{"compound": "tetragonal NaClF", "space_group": "I4/mmm", "system": "-0.8% biaxial strain in the (110) plane", "method": "r²SCAN", "theoretical smallest direct gap [eV]": 2.558}
{"compound": "rhombohedral MgSc₂GeO₆", "space_group": "R3", "method": "HSE06", "theoretical smallest direct gap [eV]": 6.278}
{"compound": "trigonal KMgPCl₆", "space_group": "P312", "system": "+3.6% biaxial strain in the (10-10) plane", "method": "vdW-DF3-opt1", "theoretical smallest direct gap [eV]": 3.159}
{"compound": "trigonal ordered La₃MnIn₀.₅Ga₀.₅S₇", "space_group": "P3", "system": "no spin", "method": "HSE06", "theoretical smallest direct gap [eV]": 1.737}
{"compound": "K6Fe2O5", "space_group": "Cm", "method": "HSE06", "theoretical smallest direct gap [eV]": 2.945, "largest local magnetic moment (spin contribution) [Bohr magnetons]": 3.562}
{"compound": "RbZnAuTe2", "space_group": "Cmme", "system": "+2.4% biaxial strain in the (010) plane, other dimensions held", "method": "vdW-DF", "theoretical smallest direct gap [eV]": 1.918}
{"compound": "tetragonal AgCd₂AlTe₄", "space_group": "I4̄2m", "system": "at 6 GPa", "method": "TASK", "theoretical smallest direct gap [eV]": 2.534}
{"compound": "tetragonal CsKPdH₂", "space_group": "I4mm", "method": "HSE06", "theoretical smallest direct gap [eV]": 2.013}
{"compound": "wurtzite AlN", "space_group": "P63mc", "system": "-1.6% biaxial strain in the (11-20) plane", "method": "vdW-DF2", "theoretical smallest direct gap [eV]": 4.371, "experiment": "unstrained AlN (wurtzite, P63mc): band gap 6.2 eV (298 K)"}
{"compound": "tetragonal GeSc₂Te₄", "space_group": "I4̄m2", "method": "GAM", "theoretical smallest direct gap [eV]": 0.428}
{"compound": "tetragonal K₂SCl₄Br₂", "space_group": "I4/mmm", "method": "SCAN", "theoretical smallest direct gap [eV]": 2.300}
{"compound": "monoclinic InSbSe", "space_group": "Cm", "method": "SCAN0", "theoretical smallest direct gap [eV]": 2.660}
{"compound": "orthorhombic Ti₂N₂S", "space_group": "Cmc2₁", "method": "HSE06", "theoretical smallest direct gap [eV]": 2.254}
{"compound": "monoclinic Rb₂AuCuSe₂", "space_group": "C2/m", "method": "GW (G0W0 from HSE06)", "theoretical smallest direct gap [eV]": 2.788}
{"compound": "trigonal TeP₂O₆F₂", "space_group": "P3̄", "method": "DD-r2SCANH", "theoretical smallest direct gap [eV]": 6.890}
{"compound": "CdMg4S2Se3", "space_group": "R3m", "method": "DSH", "theoretical smallest direct gap [eV]": 3.976}
{"compound": "rhombohedral Al₂B₃N₅", "space_group": "R3m", "system": "at 10 GPa", "method": "SCAN0", "theoretical smallest direct gap [eV]": 6.276}
{"compound": "trigonal La₂CI₂", "space_group": "P3̄m1", "method": "r2SCAN+rVV10", "theoretical smallest direct gap [eV]": 0.535}
{"compound": "tetragonal GaAl₂N₃", "space_group": "I4̄m2", "method": "GW (G0W0 from PBEsol)", "theoretical smallest direct gap [eV]": 4.747, "experiment": "GaAl2N3 (alloy, P63mc): band gap 4.87 eV (film, optical transmittance and reflectance)"}
{"compound": "tetragonal AuBiO₄", "space_group": "I4̄", "method": "HSE06", "theoretical smallest direct gap [eV]": 2.528}
{"compound": "cubic ordered Mg₀.₇₅Cd₀.₂₅O", "space_group": "P4̄3m", "system": "on the lattice of Mg3ZnO4", "method": "HSE06", "theoretical smallest direct gap [eV]": 3.845}
{"compound": "half-Heusler NbFeSb", "system": "-3% biaxial strain in the (001) plane", "method": "MGGAC", "theoretical smallest direct gap [eV]": 1.424}
{"compound": "InAlTeSe2", "space_group": "Cm", "system": "on the lattice of InAlTeS2", "method": "HSE12s", "theoretical smallest direct gap [eV]": 1.292, "hole eff. mass (directional harmonic avg.) [m_e]": 0.496}
{"compound": "monoclinic SrZrSbAsO₈", "space_group": "Cm", "method": "HSE06", "theoretical smallest direct gap [eV]": 4.765}
{"compound": "orthorhombic AcLuTe₃", "space_group": "Cmcm", "method": "HSE06", "theoretical smallest direct gap [eV]": 1.333}
{"compound": "rhombohedral AlB₃As₄", "space_group": "R3m", "method": "MS-PBEl", "theoretical smallest direct gap [eV]": 1.187}
{"compound": "Sn4SO7", "space_group": "R3", "system": "+3% shear strain between [0001] and [1-100]", "method": "r2SCANh", "theoretical smallest direct gap [eV]": 1.670}
{"compound": "trigonal RaAs₂O₆", "space_group": "P3̄1m", "system": "(112̄0) slab, 9.9 Å film", "method": "rMS-RPBEl", "theoretical smallest direct gap [eV]": 3.562}
{"compound": "Rb2NaP", "space_group": "P63/mmc", "system": "+1.5% biaxial strain in the (0001) plane", "method": "HSE06", "theoretical smallest direct gap [eV]": 0.801, "strain energy per atom [meV/atom]": 1.560, "average in-plane stress (σxx + σyy)/2 (tensile > 0) [GPa]": 0.482}
{"compound": "orthorhombic BaZnO₂", "space_group": "Cmcm", "method": "B1WC", "theoretical smallest direct gap [eV]": 3.601}
{"compound": "Na3Ag2AuF6", "space_group": "C2/m", "method": "LDA", "theoretical smallest direct gap [eV]": 1.866}
{"compound": "wurtzite ZnO", "method": "r²SCAN", "theoretical smallest direct gap [eV]": 1.223, "experiment": "band gap 3.37 eV (wurtzite)"}